Calculated properties

Q: What does rVV10 give for C14H10N4S4 (space group C2/m) (uniaxial [001] strain of -1.2%)?
A: The V/N is 11.0 Å³ per atom.

Q: What does r²SCAN+rVV10 give for La2MgBi4 (space group P-4m2)?
A: The mean atoms-in-molecules (AIM) charge on La is 1.49 e, the mean atoms-in-molecules (AIM) charge on Mg is 1.45 e and the mean atoms-in-molecules (AIM) charge on Bi is -1.11 e.

Q: What does HSE give for Rb2GeO3 (space group P21/c)?
A: The calculated E_g (direct) is 4.81 eV and the calculated energy gap including spin-orbit interaction is 4.80 eV.

Task: estimate the GGA-PBEsol result for KCo4Sb12 (space group Im-3).
Answer: modulus of elasticity in shear 60 GPa and tensile modulus 148 GPa

Q: What does r²SCAN give for SrMgAl2 (space group R3m)?
A: The N(E) within ~0.2 eV of E_F is 0.596 states/eV per atom, the ⟨v_F⟩ is 4.887 10⁵ m/s, the ħω_p (directional average) is 4.088 eV, the intraband plasma energy for polarisation parallel to the basal plane is 3.989 eV, the directionally averaged resistivity–mean free path product is 16.19 10⁻¹⁶ Ω m² and the resistivity–mean free path product in the basal plane is 16.81 10⁻¹⁶ Ω m².

Task: estimate the r²SCAN result for Sr4ZrGe3O12 (space group Im-3m).
Answer: mass density 6.02 g cm⁻³, energy above the convex hull of competing phases 53 meV/atom and cohesive energy of the solid 5.67 eV/atom

Q: What does TASK give for GaB2P3 (space group P3m1)?
A: The harmonic mean of the directional hole effective masses is 0.264 mₑ.

Task: estimate the r²SCAN+rVV10 result for CuHg2AlSe4 (space group I-42m).
Answer: ΔE_f -0.47 eV/atom

Task: estimate the r²SCAN+U result for Na3FeO3 (space group P21/c).
Answer: electron effective mass m* 0.57 mₑ

Q: What does r²SCAN give for Sc6FeCo5 (space group Immm)?
A: The intraband plasma frequency is 3.10 eV, the root-mean-square Fermi velocity is 4.32 ×10⁵ m/s, the resistivity–mean free path product (ρλ) is 23.3 ×10⁻¹⁶ Ω m², the ħω_p,min is 3.02 eV, the maximum Drude plasma frequency is 3.22 eV and the ρ × λ (best axis) is 22.6 ×10⁻¹⁶ Ω m².

Task: estimate the r²SCAN+rVV10 shifted to the HSE06 gap result for C15H13FN2O (space group C2).
Answer: refractive index n (λ → ∞) 1.77, high-frequency relative permittivity 3.15, index of refraction at 589 nm 1.83, static electronic birefringence 0.121, birefringence Δn at 589 nm 0.154 and V-number 20

Task: estimate the HSE06 with spin–orbit coupling result for holes in Ba6Mg7F26 (space group Immm) (remark: The holes are so heavy that they may hop rather than move in bands, which the calculation assumes).
Answer: S (300 K, doping 1e+18 cm⁻³) 706 uV/K, S (300 K, doping 1e+19 cm⁻³) 508 uV/K, S (300 K, doping 1e+20 cm⁻³) 309 uV/K and S (300 K, doping 1e+21 cm⁻³) 104 uV/K

Task: estimate the r²SCAN result for Ca3LaMg2 (space group Pmc21).
Answer: intraband plasma frequency 2.09 eV, root-mean-square Fermi velocity 2.28 ×10⁵ m/s, resistivity–mean free path product (ρλ) 28.3 ×10⁻¹⁶ Ω m², ħω_p,min 2.02 eV, maximum Drude plasma frequency 2.12 eV and ρ × λ (best axis) 26.6 ×10⁻¹⁶ Ω m²

Task: estimate the HSE result for Ag2SeO3 (space group P21/c).
Answer: calculated E_g (direct) 3.43 eV and calculated energy gap including spin-orbit interaction 3.33 eV
In the lab, it shows a band gap of 3.72 eV (powder, diffuse reflectance).

Task: estimate the r²SCAN result for Ba2Ag2Cu2Se3S (space group Cm).
Answer: V/N 23.9 Å³ per atom

Q: What does r²SCAN+D3(BJ)-ATM give for La2ZnTiO6 (space group R-3)?
A: The minimum optical phonon frequency ω_min at the Γ point (imaginary modes negative) is -29.53 cm^-1, the mean clamped-ion dielectric constant is 5.181, the long-wavelength index of refraction (isotropic average) is 2.276 and the birefringence (n_e − n_o) is -0.076.

Q: What does Boltzmann equation in PET-MAD, on a structure that the potential relaxed and DFT didn't give for ThTe2 (space group P-3m1) (temperature: 300)?
A: The fractional contribution of the wave-like channel to κ_ph at room temperature from the BTE using a machine-learning potential (MLP) is 0.38 %, the four-phonon scattering fraction for heat-carrying phonons at room temperature (BTE, MLIP) is 8.6 %, the MFP below which phonons contribute 50% of κ_lat at room temperature (ML potential, BTE) is 63.5 nm, the κ_L along a at room temperature (MLIP, BTE) is 9.04 W/(m·K), the κ_L along b at room temperature (BTE, MLIP) is 9.04 W/(m·K) and the κ_L along c at room temperature (MLIP-BTE) is 0.52 W/(m·K).

Q: What does r²SCAN+U give for Ca4Mn3SbO12 (space group P-1)?
A: The elastic constant C24 is 0.2 GPa, the elastic constant C25 is -1.1 GPa, the elastic constant C26 is -3.4 GPa, the elastic constant C34 is 5.4 GPa, the elastic constant C35 is 3.3 GPa and the elastic constant C36 is 2.1 GPa.

Q: What does r²SCAN with HSE06 band edges give for vanadium substituting for Cu in CuAu-type CuInS2 (remark: further charges may be stable)?
A: The E_ZPL (hole capture, initial charge +1) is 0.60 eV, the structural relaxation energy after a defect of charge +1 captures a hole is 0.29 eV, the ⟨ħω⟩ (h⁺ capture, initial q = +1) is 27 meV, the HR factor S, lower limit (h⁺ capture, charge state +1) is 10.8, the classical barrier for nonradiative hole capture in charge state +1 is 0.08 eV and the PL band maximum ħω_max for radiative capture of a VBM hole in charge state +1 is 0.31 eV.

Task: estimate the r²SCAN+rVV10 result for La2InSb (space group Cmcm).
Answer: elastic constant C44 18.5 GPa, elastic constant C55 56.9 GPa and elastic constant C66 19.6 GPa

Task: estimate the r²SCAN with HSE06 band edges result for the Ni2P/GaN (0001) contact (remark: this method failed its lab check).
Answer: Schottky barrier Φ_n 1.38 eV and Schottky barrier Φ_p 1.77 eV

Task: estimate the r²SCAN+U result for Ba2CuMgNi2F14 (space group P-1).
Answer: mean atoms-in-molecules (AIM) charge on Ba 1.77 e, mean atoms-in-molecules (AIM) charge on Cu 1.70 e, mean atoms-in-molecules (AIM) charge on Mg 1.81 e, mean atoms-in-molecules (AIM) charge on Ni 1.64 e and mean atoms-in-molecules (AIM) charge on F -0.74 e

Task: estimate the r²SCAN result for ZrV6P4 (space group P-6m2).
Answer: modulus of elasticity in shear 90.2 GPa, tensile modulus 232 GPa, Poisson's ratio ν 0.29, mass density 5.77 g cm⁻³, bulk modulus −V(∂P/∂V) 180 GPa and universal anisotropy factor A_U 0.38

Task: estimate the r²SCAN result for SrZr5N7 (space group Cmcm).
Answer: elastic constant C44 113 GPa, elastic constant C55 90.0 GPa and elastic constant C66 135 GPa